According to HSE, HgAl4Sb4S (R3m) has a calculated band gap of 1.0 eV.

At the HSE level, triclinic B2Al2NAs2P (P1) shows a calculated band gap of 0.7 eV.

According to PBEsol+DMFT, trigonal SrMn2As2 (P-3m1) (remark: not the ground state) has a calculated band gap of 0.0 eV.

According to r²SCAN, TiMnRhSn (F-43m) has a calculated band gap of 0.0 eV.

According to HSE, monoclinic Ba2CuWO6 (C2/m) has a calculated band gap of 3.5 eV.

According to HSE, a configurationally random alloy of (YxGd1−x)2O3 (x = 0.375) (Ia-3) has a calculated band gap of 5.3 eV.

At the HSE level, monoclinic YCm5N6 (C2/m) shows a calculated band gap of 0.0 eV.

At the r²SCAN level, tetragonal AgBiCr4O14 (I4) shows a calculated band gap of 2.0 eV.

According to HSE, monoclinic Li6MnFe(CO3)2(PO4)2 (Pm) has a calculated band gap of 4.3 eV.

At the HSE level, rhombohedral YGaCO (R-3m) (using the YAlCO cell parameters) shows a calculated band gap of 1.6 eV.

At the HSE level, rhombohedral MgZnS2 (R3m) shows a calculated band gap of 3.6 eV.

According to GGA-PBEsol, the (110) surface plane of tetragonal CrTiZrN3 (I4mm) (4.3 Å thin film) has a calculated band gap of 0.0 eV.

According to HSE12, cubic HfAuAg4 (F-43m) has a calculated band gap of 0.0 eV.

At the r2SCANh level, ScSbNi2O6 (R3) (-1.5% biaxial strain in the (11-20) plane) (remark: not the ground state) shows a calculated band gap of 3.9 eV.

At the HSE level, orthorhombic Co4RhNiAl6 (Imm2) (-1% axial strain in the [001] direction) shows a calculated band gap of 0.0 eV.

At the HSE level, monoclinic Pb8O5(PO4)2 (C2/m) shows a calculated band gap of 3.0 eV.

According to r2SCAN+rVV10, orthorhombic Ba3CeTe7 (Imm2) has a calculated band gap of 0.5 eV.

According to HSE, BaSm2PtO5 (P4/mbm) (remark: 4f levels left out) has a calculated band gap of 3.9 eV.

At the HSE level, monoclinic K4CrO4(NO3)2 (P21/c) shows a calculated band gap of 4.7 eV.

At the LDA level, SrZn2N2 (P-3m1) shows a calculated band gap of 0.8 eV. In experiments on it, the band gap is 1.6 eV (powder).

According to HSE, orthorhombic Sr3(BO3)2 (Pnnm) has a calculated band gap of 5.3 eV.

According to HSE, monoclinic CsAlP2Se4S3 (C2) has a calculated band gap of 3.0 eV.

At the HSE level, orthorhombic RuCoCu4Au3 (Imm2) shows a calculated band gap of 0.0 eV.

At the r²SCAN level, monoclinic HoErY2N4 (P2/m) (remark: 4f levels left out) shows a calculated band gap of 0.5 eV.